Computed values

Formula, Symmetry, Method, Remark, Result, expt.
GeSe2, #43, HSE06, -, theoretical least direct gap 2.53 eV; theoretical band gap with spin-orbit coupling 2.47 eV, GeSe2 (P21/c): band gap 2.74 eV (at an unstated temperature); GeSe2 (amorphous): optical gap 2.2 eV (optical absorption)
fcc Au(111) on hexagonal BaAgSb(0001), -, r²SCAN+rVV10 with HSE06 band edges, this method failed a lab check: a barrier's change between two metals on one substrate, electron barrier 0.804 eV; hole barrier -0.449 eV, -